DFT results

Within r²SCAN+rVV10, monoclinic Ni5Ge3(100) on a cubic Mg2Ge(110) substrate (remark: this method failed a lab check: work of separation) is found to have an interfacial work of separation of 2.29 J/m2. Within r2SCAN, lithium zinc germanate (Li2ZnGeO4) (#31) (remark: without LO-TO splitting) is found to have a highest phonon wavenumber at q = 0 (without LO–TO splitting) of 762 cm^-1. CaIn4SnSe8 (#160) was studied in r²SCAN+rVV10 (remark: metallic, and in good metals electrons carry most of the heat), where its Pugh's ductility index (B/G) equals 7.40, its v_l equals 3.45 km s⁻¹, its transverse elastic wave velocity v_t equals 1.17 km s⁻¹, its Debye-averaged speed of sound equals 1.33 km s⁻¹, its T_Debye equals 130 K and its minimal lattice thermal conductivity (k_min) equals 0.35 W/(m·K). Mg2InGe (#11) was studied in r2SCAN, where its average Bader charge of Mg equals 1.52 e, its average Bader charge of In equals -0.83 e and its average Bader charge of Ge equals -2.20 e. Within r2SCAN, NbTaGe (#129) is found to have a D_calc of 11.13 g/cm3, an average nearest-neighbor distance of 2.658 angstrom, a lattice constant a of 3.775 angstrom, a unit-cell edge length c of 7.250 angstrom and an average distance from the Nb site to its 5 nearest neighbors of 2.718 angstrom. Within r²SCAN+rVV10, K2NaCdBr5 (Cmc21) is found to have a mean K Bader volume of 21.7 Å^3, a mean Na Bader volume of 9.8 Å^3, a mean Cd Bader volume of 19.2 Å^3 and a mean Br Bader volume of 40.1 Å^3. Within r²SCAN+U+rVV10, ordered VBr2.5Cl0.5 (#1) is found to have a V 3d orbital occupancy per atom of 3.5, a V 3d-band center vs. VBM (occupied states) of -1.72 eV, a Br 4p orbital occupancy per atom of 5.3, a Br 4p-band center vs. VBM (occupied states) of -2.04 eV, a Cl 3p orbital occupancy per atom of 5.4 and a Cl 3p-band center vs. VBM (occupied states) of -2.82 eV. TiMnCoSi (#216) was studied in r2SCAN, where its cell volume per atom equals 11.4 Å³/atom. V2W5 (#12) was studied in r2SCAN, where its density of states within about 0.2 eV of the Fermi energy equals 0.418 states/eV per atom. Within PBEsol+DMFT, a (001) surface slab of CrIr2 (thickness ≈ 8 Å, indexed as {0001} in the underlying hexagonal cell, Au substituted for the outermost Ir) is found to have a maximum long-time d-shell magnetic moment in the paramagnetic phase of 3.436 μ_B and a largest instantaneous d-shell magnetic moment of 3.708 μ_B. BaRh2Ge2 (I4/mmm) was studied in r2SCAN, where its EFG V_zz (Ba) equals -12.5 ×10²¹ V/m², its asymmetry parameter η of the Ba EFG tensor equals 0.00, its abs(C_Q) for Ba equals 71.5 MHz, its max. NQR freq. (Ba) equals 35.7 MHz, its EFG V_zz (Rh) equals 0.94 ×10²¹ V/m² and its asymmetry parameter η of the Rh EFG tensor equals 0.00. Within vdW-DF-cx, VWIrPt (#47) is found to have a cell volume per atom of 14.4 Å³/atom. Ge on Y's site next to interstitial H in cubic Y2O3 (Ia-3) was studied in r2SCAN, where its (+2/0) defect level above the top of the valence band equals 2.49 eV and its (0/-2) defect level above the top of the valence band equals 3.29 eV. Rb2SrP2O7 (#15) was studied in r2SCAN, where its conduction-band density-of-states effective mass equals 0.48 mₑ, its effective density of states for electrons at T = 300 K equals 8.4e+18 per cm³, its energy difference between the first and second conduction bands equals 0.93 eV, its hole effective mass m_h* equals 5.9 mₑ, its valence-band density-of-states effective mass equals 6.0 mₑ and its VB effective density of states at 300 K equals 3.7e+20 per cm³. As measured, LaPO4 (P21/c) has a highest zone-centre phonon of 1092 cm⁻¹ (powder, 295 K, infrared absorption). Within r2SCAN, hexagonal lanthanum phosphate (remark: without LO-TO splitting) is found to have a highest phonon wavenumber at q = 0 (without LO–TO splitting) of 1086 cm^-1. Within r2SCAN, Zn3Ga2Se6 (#146) is found to have an electron eff. mass (ab plane) of 0.20 mₑ and an effective electron mass in the c direction of 0.17 mₑ. Within PBEsol, YNi2Ga (#194) is found to have a frequency of the lowest Γ-point optical mode (negative values denote imaginary frequencies) of 79.40 cm^-1, a ρ_ph(300 K) in the ab plane of 12.42 μΩ·cm, a ρ_c (phonon-limited, 300 K) of 24.77 μΩ·cm, a λ_e-ph of 0.323 and an average distance an electron travels between collisions at 300 K of 7.447 nm. Within r2SCAN, thorium titanate (ThTi2O6) (#15) is found to have a vibrational Helmholtz free energy at 50 K of 68 meV per atom, a vibrational Helmholtz free energy at 100 K of 66 meV per atom, a vibrational Helmholtz free energy at 200 K of 58 meV per atom, a vibrational Helmholtz free energy at 298 K of 42 meV per atom, a vibrational Helmholtz free energy at 600 K of -42 meV per atom and a vibrational Helmholtz free energy at 1000 K of -209 meV per atom. Within r²SCAN+U, MnIn(BO3)2 (#2) is found to have a single-axis rms displacement u_rms (Mn, 298 K) of 0.062 angstrom, a single-axis rms displacement u_rms (In, 298 K) of 0.064 angstrom, a single-axis rms displacement u_rms (B, 298 K) of 0.068 angstrom and a single-axis rms displacement u_rms (O, 298 K) of 0.076 angstrom. Within r2SCAN, HfNiAl3 (#62) is found to have an abs(C_Q) for Ni of 11.2 MHz and a max. NQR freq. (Ni) of 5.71 MHz. Within r2SCAN, Fe2VS4 (#8) is found to have a cell volume per atom of 16.5 Å³/atom. Within r²SCAN+rVV10, Ba2SnSbSe5 (#36) is found to have a D_calc of 5.52 g/cm3. Within MACE-MPA-0 (machine-learned potential), a C atom occupying a P lattice site (next to 2 Ga and 2 In) in In3Ga2P2As3 (#8) (1-in-6 replacement) is found to have a substitution energy of 2.78 eV. Within r²SCAN shifted to the HSE06 gap, NdPaN2Se (I4mm) is found to have an ordinary refractive index at 589 nm of 3.23 and a n_c(589 nm) of 2.94.